Simulation summary

## tetragonal CdCs₂I₆Sr (I4/m)
r²SCAN+rVV10 results
theoretical density: 4.53 g cm⁻³
decomposition energy (negative if stable): 33 meV/atom
atomisation energy per atom: 2.86 eV/atom

## cubic AgAuInLa (F-43m)
r²SCAN results
calculated Eg^SOC: 0.00 eV

## orthorhombic CuMnS₄Tl₂ (Fddd)
r²SCAN results
separation of the two highest valence bands in the VBM spin channel: 0.28 eV

## scheelite F₄LiY
HSEsol results
compression modulus: 89 GPa
lab value: bulk modulus 80 GPa (equation-of-state fit to experimental data)

## tetragonal As₄AuLa₂Pd₃ (P-4m2), Au_Pd× (4-fold site), 30-atom supercell
r²SCAN results
DOS within ~0.4 eV of EF: 0.347 states/eV per atom

## BaMnPdAs2 (I-4m2)
r²SCAN results
plasma energy ħω_p: 2.86 eV
Fermi-surface rms average of vF: 3.94 ×10⁵ m/s
ρ·λ: 25.3 ×10⁻¹⁶ Ω m²
minimum unscreened plasma frequency: 1.01 eV
maximum plasma energy ħω_p: 3.43 eV
figure of merit ρλ along the optimal transport axis: 17.8 ×10⁻¹⁶ Ω m²

## tetragonal In₂La₄O(100) (I4/mmm), 12.2 Å thick film
HSE03 results
DOS within ~0.2 eV of EF: 0.754 states/eV per atom

## tetragonal Cu₄MnTe₄ (I-42m)
r²SCAN results
minimum plasma energy over polarizations: 3.14 eV
plasma frequency anisotropy ωp,mid/ωp,max along the principal axes: 1
integrated solar absorptance A_sol of an optically flat surface: 59 %
light transmittance τv of a layer of thickness 10 nm under daylight illumination: 58 %
Q_LSP (−ε′/ε″) at 633 nm: 0.00
spectral reflectance at 633 nm: 22 %

## monoclinic Al₃Si₂Y₂ (C2/m)
r²SCAN results
average on-site harmonic force constant for yttrium: 151 N/m
average on-site harmonic force constant for aluminum: 87 N/m
average on-site harmonic force constant for silicon: 144 N/m

## monoclinic Au₂Ba₆Pd (P2₁/c)
r²SCAN results
5p orbital population per Ba atom (occupied states): 6.0
mean energy of the filled barium 5p states measured from the Fermi level: -14.50 eV
4d orbital population per Pd atom (occupied states): 9.7
mean energy of the filled palladium 4d states measured from the Fermi level: -3.13 eV
5d orbital population per Au atom (occupied states): 9.9
mean energy of the filled gold 5d states measured from the Fermi level: -4.63 eV

## ScZrRuCu (F-43m)
r²SCAN results
compression modulus: 142 GPa

## monoclinic O₂Se₂SnSr₂ (C2/m)
r²SCAN results
hull distance: 62 meV/atom
atomisation energy per atom: 4.61 eV/atom
theoretical density: 5.33 g cm⁻³
DFT+SOC formation energy: -2.094 eV/atom

## junction between SrSnO₃ and La₀.₅Y₀.₅Sc₀.₇₅Lu₀.₂₅O₃ on PrScO₃(001)
a dielectric-dependent hybrid with spin–orbit coupling results
VBM of SrSnO₃ relative to La₀.₅Y₀.₅Sc₀.₇₅Lu₀.₂₅O₃: -0.898 eV
calculated bandgap of SrSnO₃: 4.331 eV
calculated bandgap of La₀.₅Y₀.₅Sc₀.₇₅Lu₀.₂₅O₃: 6.153 eV

## orthorhombic Au₆Pd₅Sn (Immm)
r²SCAN results
shortest Pd–Sn bond length: 2.73 angstrom
shortest Pd–Au bond length: 2.78 angstrom

## ZrCuAl (P31m)
LDA results
DOS within ~0.4 eV of EF: 0.545 states/eV per atom

## tetragonal CN₂Zn (I-42d)
r²SCAN results
maximum polar LO phonon wavenumber: 2233 1/cm

## rhombohedral BrNbSe (R3m)
r²SCAN results
hull distance: 4 meV/atom
atomisation energy per atom: 4.53 eV/atom
theoretical density: 5.72 g cm⁻³

## monoclinic KO₇ScSi₂Sr (P2₁/c)
r²SCAN results
effective hole mass parallel to b: 1.8 m_e
mh* (12° from a*): 2.1 m_e
hole effective mass at 12 degrees from the crystallographic c direction: 5.6 m_e

## monoclinic Pd₂Pt₄V (C2/m)
r²SCAN results
resistivity–mean free path product along the worst axis: 13.4 ×10⁻¹⁶ Ω m²
transport spin polarization Pt: 20 %

## tetragonal InNi₈ (I4/mmm)
r²SCAN results
remark: metallic, and in good metals electrons carry most of the heat
bulk modulus divided by modulus of rigidity: 2.28
longitudinal sound velocity: 5.69 km s⁻¹
transverse wave speed cT: 3.00 km s⁻¹
mean acoustic wave velocity: 3.35 km s⁻¹
Debye characteristic temperature: 442 K
minimum lattice thermal conductivity: 1.3 W m-1 K-1

## rutile SnO2 (P42/mnm), F on O's site next to In on Sn's site
HSE06 results
remark: shallow levels aren't counted
most positive stable net charge: 1 e
most negative stable charge state: 0 e

## tetragonal Sb₂Sc₂YZr (I4mm)
r²SCAN results
Y-site Vzz: -4.31 ×10²¹ V/m²
Y-site field-gradient asymmetry parameter: 0.00
Sc-site Vzz: 1.79 ×10²¹ V/m²
Sc-site field-gradient asymmetry parameter: 0.71
Sc NQCC (absolute value): 9.54 MHz
highest zero-field quadrupole resonance frequency of the Sc nuclei: 1.93 MHz

## monoclinic La₂RuY₂ (C2/m)
r²SCAN results
Ru-site Vzz: -8.46 ×10²¹ V/m²
Ru-site field-gradient asymmetry parameter: 0.07
Ru NQCC (absolute value): 94.1 MHz
highest zero-field quadrupole resonance frequency of the Ru nuclei: 28.2 MHz

## monoclinic Cl₆MgPu₂ (C2/m)
r²SCAN+rVV10 results
electron effective mass: 6.20 m_e

## TiRhPdCu (Pmmm)
r²SCAN results
electron-phonon coupling strength: 0.09
relative contribution of the three lowest phonon branches to λ: 21 %
superconducting transition temperature: 0.00 K
anisotropic Tc: 0.00 K
phonon-enhanced Sommerfeld coefficient: 1.9 mJ/(K² mol of formula units)
N(EF) for both spins: 0.19 per eV per atom

## Fm-3m Pt(100)/F-43m TiNiSn(100) interface
r²SCAN+rVV10 with HSE06 band edges results
remark: this method failed a lab check: a barrier's change between two metals on one substrate
φBn: 0.146 eV
φBp: 0.449 eV

## monoclinic As₃ClHg₂ (C2/c)
r²SCAN+rVV10 results
electron DOS effective mass: 0.75 m_e
effective conduction band density of states (300 K): 1.6e+19 cm^-3
energy difference between the first and second conduction bands: 0.90 eV
mh*: 0.66 m_e
hole density-of-states effective mass: 1.6 m_e
VB effective density of states at 300 K: 5.3e+19 cm^-3

## HfPdPtAu (I-4m2)
PBEsol with spin–orbit coupling results
ħΩ_p: 4.6 eV
root mean square electron velocity on the Fermi surface: 0.67 ×10⁶ m/s
N(EF) for both spins: 0.29 per eV per atom
electron-phonon coupling strength: 0.16
electron-phonon coupling parameter for transport: 0.17
energy below which phonons contribute 50% of the transport coupling constant λtr: 14 meV

## Na2BaBe2F8 (R-3m)
SG4 results
electron effective mass: 0.56 m_e

## Ca2ZnP (Amm2)
r²SCAN results
formation energy per atom: -0.84 eV/atom

## monoclinic CrP₂RbS₅Se₂ (C2)
r²SCAN+rVV10 results
electron effective mass: 3.90 m_e

## orthorhombic Co₂Fe₂NiPt₃ (Fmmm)
PBEsol+DMFT results
maximum PM-phase persistent d-shell moment: 2.637 μB
largest instantaneous d-shell magnetic moment: 2.854 μB